Simulation summary

At the DFT-r2SCAN level, RaHf(AsO4)2 (C2/m) shows an electric field gradient (EFG) V_zz at arsenic nuclei of -6.74 ×10²¹ V/m², an As-site field-gradient asymmetry parameter of 0.03, a magnitude of the As quadrupole coupling constant of 50.7 MHz and a highest ν_NQR(As) of 25.4 MHz.
At the r²SCAN+rVV10 level, PuTl3Sb2Se6 (C2/m, #12) shows an electric field gradient (EFG) V_zz at antimony nuclei of -2.52 ×10²¹ V/m², a Sb-site field-gradient asymmetry parameter of 0.16, a magnitude of the Sb quadrupole coupling constant of 33.1 MHz and a highest ν_NQR(Sb) of 9.89 MHz.
According to r²SCAN+rVV10, Ca4PbBiF (Cmcm) has an electric field gradient (EFG) V_zz at fluorine nuclei of -1.17 ×10²¹ V/m² and a F-site field-gradient asymmetry parameter of 0.09.
According to r²SCAN+rVV10, Cs3LiU2Se6 (C2/m) has an electric field gradient (EFG) V_zz at lithium nuclei of 0.03 ×10²¹ V/m².
According to DFT-r2SCAN, Rh2CoRb3S6 (C2/m, #12) has an electric field gradient (EFG) V_zz at cobalt nuclei of 0.195 ×10²¹ V/m², a Co-site field-gradient asymmetry parameter of 0.33, a magnitude of the Co quadrupole coupling constant of 1.98 MHz, a highest ν_NQR(Co) of 0.419 MHz, an electric field gradient (EFG) V_zz at rhodium nuclei of 1.53 ×10²¹ V/m² and a Rh-site field-gradient asymmetry parameter of 0.04.
At the DFT-r2SCAN level, Zn4TaTi (F-43m, #216) shows an electric field gradient (EFG) V_zz at titanium nuclei of -0.76 ×10²¹ V/m², a Ti-site field-gradient asymmetry parameter of 0.00, a magnitude of the Ti quadrupole coupling constant of 4.57 MHz, a highest ν_NQR(Ti) of 0.978 MHz, an electric field gradient (EFG) V_zz at tantalum nuclei of -6.73 ×10²¹ V/m² and a Ta-site field-gradient asymmetry parameter of 0.00.
According to DFT-r2SCAN, ZnSr2O2BrCl (I4mm, #107) has an electric field gradient (EFG) V_zz at chlorine nuclei of 0.51 ×10²¹ V/m², a Cl-site field-gradient asymmetry parameter of 0.00, a magnitude of the Cl quadrupole coupling constant of 1.00 MHz and a highest ν_NQR(Cl) of 0.500 MHz.
According to DFT-r2SCAN, Zn3Pt2NiY3 (P-62m, #189) has an electric field gradient (EFG) V_zz at yttrium nuclei of 2.25 ×10²¹ V/m², an Y-site field-gradient asymmetry parameter of 0.91, an electric field gradient (EFG) V_zz at nickel nuclei of 1.13 ×10²¹ V/m², a Ni-site field-gradient asymmetry parameter of 0.00, a magnitude of the Ni quadrupole coupling constant of 4.44 MHz and a highest ν_NQR(Ni) of 2.22 MHz.
According to DFT-r2SCAN, Ba7PdB6O18 (R-3, #148) has an electric field gradient (EFG) V_zz at boron nuclei of 2.55 ×10²¹ V/m², a B-site field-gradient asymmetry parameter of 0.36, a magnitude of the B quadrupole coupling constant of 2.50 MHz and a highest ν_NQR(B) of 1.28 MHz.
At the DFT-r2SCAN level, NaNbO3 (Pmc21) shows an electric field gradient (EFG) V_zz at niobium nuclei of 2.90 ×10²¹ V/m², a Nb-site field-gradient asymmetry parameter of 0.74, a magnitude of the Nb quadrupole coupling constant of 22.4 MHz and a highest ν_NQR(Nb) of 3.57 MHz. Experimentally, it has a field gradient asymmetry of 0.7 (for Nb, give or take 0.1, by nuclear magnetic resonance) and a quadrupole coupling of 20.3 MHz (for Nb, for ⁹³Nb, by nuclear magnetic resonance).
According to DFT-r2SCAN, Bi2ZnSc6 (P-62m, #189) has an electric field gradient (EFG) V_zz at zinc nuclei of -3.48 ×10²¹ V/m², a Zn-site field-gradient asymmetry parameter of 0.00, a magnitude of the Zn quadrupole coupling constant of 10.3 MHz, a highest ν_NQR(Zn) of 3.08 MHz, an electric field gradient (EFG) V_zz at bismuth nuclei of 3.74 ×10²¹ V/m² and a Bi-site field-gradient asymmetry parameter of 0.00.
At the DFT-r2SCAN level, IrCoHf (Imma, #74) shows an electric field gradient (EFG) V_zz at cobalt nuclei of -6.09 ×10²¹ V/m².
At the r²SCAN+U level, SnCoF4 (C2, #5) shows an electric field gradient (EFG) V_zz at tin nuclei of -22.2 ×10²¹ V/m² and a Sn-site field-gradient asymmetry parameter of 0.48.
According to DFT-r2SCAN, Fe2Sc7Se2 (Imm2, #44) has an electric field gradient (EFG) V_zz at iron nuclei of -4.51 ×10²¹ V/m² and a Fe-site field-gradient asymmetry parameter of 0.06.
According to DFT-r2SCAN, Rb2NbO2F3 (Pnma) has an electric field gradient (EFG) V_zz at niobium nuclei of -4.43 ×10²¹ V/m², a Nb-site field-gradient asymmetry parameter of 0.67, a magnitude of the Nb quadrupole coupling constant of 34.3 MHz and a highest ν_NQR(Nb) of 5.50 MHz.
At the DFT-r2SCAN level, Pd12Ni3Fe (P4/mmm, #123) shows an electric field gradient (EFG) V_zz at iron nuclei of -1.28 ×10²¹ V/m² and a Fe-site field-gradient asymmetry parameter of 0.00.
According to r²SCAN+U, CrAlGeO6 (P42nm, #102) has an electric field gradient (EFG) V_zz at aluminum nuclei of -0.48 ×10²¹ V/m², an Al-site field-gradient asymmetry parameter of 0.73, a magnitude of the Al quadrupole coupling constant of 1.71 MHz, a highest ν_NQR(Al) of 0.473 MHz, an electric field gradient (EFG) V_zz at chromium nuclei of 8.12 ×10²¹ V/m² and a Cr-site field-gradient asymmetry parameter of 0.32.
According to DFT-r2SCAN, DyNiSb2 (P4/nmm) has an electric field gradient (EFG) V_zz at nickel nuclei of 1.13 ×10²¹ V/m², a Ni-site field-gradient asymmetry parameter of 0.00, a magnitude of the Ni quadrupole coupling constant of 4.44 MHz and a highest ν_NQR(Ni) of 2.22 MHz.
At the r²SCAN+rVV10 level, Cs6PbI8 (R-3) shows an electric field gradient (EFG) V_zz at cesium nuclei of 2.60 ×10²¹ V/m², a Cs-site field-gradient asymmetry parameter of 0.77, a magnitude of the Cs quadrupole coupling constant of 0.215 MHz, a highest ν_NQR(Cs) of 0.043 MHz, an electric field gradient (EFG) V_zz at lead nuclei of 1.51 ×10²¹ V/m² and a Pb-site field-gradient asymmetry parameter of 0.00.
At the DFT-r2SCAN level, Cu3Zr2Sc (P4/mmm, #123) shows an electric field gradient (EFG) V_zz at scandium nuclei of -0.60 ×10²¹ V/m², a Sc-site field-gradient asymmetry parameter of 0.00, a magnitude of the Sc quadrupole coupling constant of 3.20 MHz, a highest ν_NQR(Sc) of 0.687 MHz, an electric field gradient (EFG) V_zz at zirconium nuclei of 1.17 ×10²¹ V/m² and a Zr-site field-gradient asymmetry parameter of 0.00.
At the DFT-r2SCAN level, AgOsLa2C (P4/mmm, #123) shows an electric field gradient (EFG) V_zz at lanthanum nuclei of -28.6 ×10²¹ V/m², a La-site field-gradient asymmetry parameter of 0.36, a magnitude of the La quadrupole coupling constant of 142 MHz and a highest ν_NQR(La) of 30.1 MHz.
At the DFT-r2SCAN level, VMnRh2 (P4/mmm) shows an electric field gradient (EFG) V_zz at vanadium nuclei of 2.11 ×10²¹ V/m², a V-site field-gradient asymmetry parameter of 0.00, a magnitude of the V quadrupole coupling constant of 2.65 MHz, a highest ν_NQR(V) of 0.567 MHz, an electric field gradient (EFG) V_zz at manganese nuclei of -0.21 ×10²¹ V/m² and a Mn-site field-gradient asymmetry parameter of 0.00.
At the r²SCAN+U level, LaCrO3 (R-3c) shows an electric field gradient (EFG) V_zz at lanthanum nuclei of 8.42 ×10²¹ V/m², a La-site field-gradient asymmetry parameter of 0.00, a magnitude of the La quadrupole coupling constant of 41.9 MHz, a highest ν_NQR(La) of 8.99 MHz, an electric field gradient (EFG) V_zz at chromium nuclei of 0.38 ×10²¹ V/m² and a Cr-site field-gradient asymmetry parameter of 0.00.
At the r²SCAN+U level, Cr3MnNa3O8 (R-3m, #166) shows an electric field gradient (EFG) V_zz at sodium nuclei of -1.35 ×10²¹ V/m², a Na-site field-gradient asymmetry parameter of 0.29, a magnitude of the Na quadrupole coupling constant of 3.39 MHz, a highest ν_NQR(Na) of 1.72 MHz, an electric field gradient (EFG) V_zz at manganese nuclei of 1.34 ×10²¹ V/m² and a Mn-site field-gradient asymmetry parameter of 0.15.